First-principles data

r²SCAN+U predicts that Y3VO6 (R-3) has a bulk modulus B0 of 159 GPa. r²SCAN+rVV10 with HSE06 band edges predicts that the point defect Br_Se in olivine-type Ca2SiSe4 (4c site at fractional coordinates (0.41, 0.25, 0.25), growth optimized for forming this defect) has a formation energy with the Fermi level at midgap of 1.08 eV. r2SCAN gives WMo2Ru5 (Fmm2) a reflectance (λ = 450 nm) of 65 %, a reflectance (λ = 550 nm) of 64 %, a reflectance (λ = 633 nm) of 63 % and a reflectance (λ = 650 nm) of 63 %. r2SCAN gives CoNi5 (P-6m2) a plasma frequency of 6.94 eV, an RMS Fermi velocity of 4.04 ×10⁵ m/s, a ρλ of 5.40 ×10⁻¹⁶ Ω m², a minimum plasma frequency of 6.18 eV, a largest principal value of ωp of 7.29 eV and a best-axis ρλ of 4.51 ×10⁻¹⁶ Ω m². Experimentally, GeO2 (P42/mnm) has a thermal conductivity of 52.9 W/(m K) (film, 1100 nm, along c, 300 K, time-domain thermoreflectance). r2SCAN predicts that rutile germanium(IV) oxide has a κL along a at 300 K (BTE, r2SCAN) of 39.02 W/(m·K), a lattice thermal cond. κ_latt ∥ b (T = 300 K, r2SCAN, Boltzmann eq.) of 39.02 W/(m·K), a phonon thermal conductivity along the c axis at 300 K from r2SCAN Boltzmann transport calculations of 62.30 W/(m·K), a r2SCAN BTE mean free path Λ50 at 50% thermal conductivity accumulation at 300 K of 62.0 nm, a mean κ_lat at 300 K with no phonon–isotope scattering (r2SCAN phonon BTE) of 49.36 W/(m·K) and a 4-phonon to total scattering rate ratio for heat-carrying modes (phonon BTE, r2SCAN, 300 K) of 2.0 %. r2SCAN predicts that Mg6IrPt2 (P-3m1) has a partial DOS of Ir 5d states at EF per eV and Ir atom of 0.45 and a partial DOS of Pt 5d states at EF per eV and Pt atom of 0.21. r2SCAN predicts that LaThTaN4 (I4mm) has a m* of holes parallel to the (001) plane of 2.2 m0 and a hole effective mass along [001] of 0.34 m0. HSE06 predicts that Fr2KLaBr6 (Fm-3m) has a theoretical lowest direct bandgap of 5.30 eV, a theoretical band-gap energy (incl. SOC) of 5.19 eV and a theoretical SOC-corrected minimum direct gap of 5.19 eV.